Formula & Symmetry & System & Theory & Average volume per atom [Å^3/atom] & experiment \\
\hline
NaMgIrH4 & P2_1/m & - & DFT-r2SCAN & 11.1 & - \\
Nb2N & I41/amd & - & DFT-PBEsol & 13.1 & - \\
CdCu7O8 & P3m1 & ε_biax = -1.5% in the (0001) plane & DFT-r2SCAN & 11.6 & - \\
RhPt & P4/mmm & - & SevenNet-0 (machine-learned potential) & 15.0 & - \\
Ca2PtAuP2 & P-6m2 & ε_biax = +3% in the (001) plane & DFT-PBEsol & 20.7 & - \\
CaNiZn & Imma & - & DFT-r2SCAN & 17.1 & - \\
HfCo2Si2 & I4/mmm & - & DFT-r2SCAN & 13.1 & - \\
NaAsS2 & P2_1/c & - & r2SCANh & 23.6 & volume = 23.00 Å³/atom (diffraction) \\
Cu3Au-type Pt3In & - & - & PET-OMAD-S (machine-learned potential) & 15.9 & volume = 15.86 Å³/atom (diffraction) \\
rutile zinc fluoride & P4_2/mnm & - & DFT-r2SCAN & 11.5 & volume = 11.55 Å³/atom (diffraction) \\
Pt2AuAl4 & C2/m & - & DFT-r2SCAN & 17.2 & - \\
Ag3Cl4 & R-3m & - & r2SCAN+rVV10 & 21.9 & - \\